First-principles data

Ge₅PbTe₆ (Cm, monoclinic) by r²SCAN+rVV10 → V/N 28.7 Å³/atom
KYTe2 (R-3m) by r²SCAN+rVV10 → V/N 35.0 Å³/atom
TiZn₂ (Fd-3m, cubic) by DFT (r2SCAN) → V/N 14.8 Å³/atom; vs experiment: TiZn2 (P63/mmc): volume 15.19 Å³/atom (diffraction)
MgZn2Se3 (I-4m2) by DFT (PBEsol) → V/N 23.6 Å³/atom
Al₂PtRh (P4/mmm, tetragonal) by DFT-LDA → V/N 13.5 Å³/atom
Al2PAs (P-4m2), -1% biaxial strain in the (001) plane by PET-MAD-S 1.6 (machine-learned potential) → V/N 21.5 Å³/atom
BrCl₄InTl₄ (R-3m, rhombohedral) by r²SCAN+rVV10 → V/N 27.9 Å³/atom
Fe₃Na₅O₈ (P-1, triclinic) by r²SCAN+U → V/N 10.6 Å³/atom
Ir₂P₃RhTh₃ (P6₃/mmc, hexagonal) by DFT (r2SCAN) → V/N 19.9 Å³/atom
B11 AgTi by DFT (r2SCAN) → V/N 17.1 Å³/atom; vs experiment: AgTi (P4/mmm): volume 17.17 Å³/atom (diffraction)
Cr₂O₇Pu (Cmc2₁, orthorhombic) by DFT (r2SCAN) → V/N 11.7 Å³/atom
gallium monoselenide (Cm, monoclinic) by PET-OMat-S+D3(BJ) (machine-learned potential) → V/N 24.5 Å³/atom; vs experiment: GaSe (P63/mmc): volume 24.13 Å³/atom (diffraction)
cubic cadmium(II) sulfide (F-43m, cubic), -1.2% (001) biaxial strain by DFT (PBEsol) → V/N 24.6 Å³/atom; vs experiment: unstrained CdS (F-43m): volume 24.81 Å³/atom (diffraction)
B3 aluminium arsenide by AM05 → V/N 23.0 Å³/atom; vs experiment: volume 22.67 Å³/atom (diffraction)
AlBSe₃ (Cc, monoclinic) by r²SCAN+rVV10 → V/N 20.1 Å³/atom
Cl₉Cs₃GeMn₂ (P-3m1, trigonal) by r²SCAN+rVV10 → V/N 27.0 Å³/atom
AlLa₂Pt₃ (R-3m, rhombohedral) by PET-OMat-S (machine-learned potential) → V/N 20.3 Å³/atom
yttrium(III) phosphate (Cmcm, orthorhombic) by DFT (r2SCAN) → V/N 12.1 Å³/atom; vs experiment: YPO4 (I41/amd): volume 11.87 Å³/atom (diffraction)
wurtzite boron monophosphide by DFT-LDA → V/N 11.4 Å³/atom; vs experiment: BP (F-43m): volume 11.77 Å³/atom (diffraction)
HNaO₂Sr (P4/nmm, tetragonal) by r²SCAN+rVV10 → V/N 13.8 Å³/atom
thallium(I) hexafluoroantimonate (R-3, rhombohedral) by optB86b-vdW → V/N 16.3 Å³/atom
CuP₃Zn₄ (Cm, monoclinic) by DFT (r2SCAN) → V/N 16.9 Å³/atom
As₂BaLi₂ (P4/mmm, tetragonal) by HSEsol → V/N 22.4 Å³/atom
tungsten(VI) dioxydiiodide (I4/mmm, tetragonal) by DFT (PBE) → V/N 27.0 Å³/atom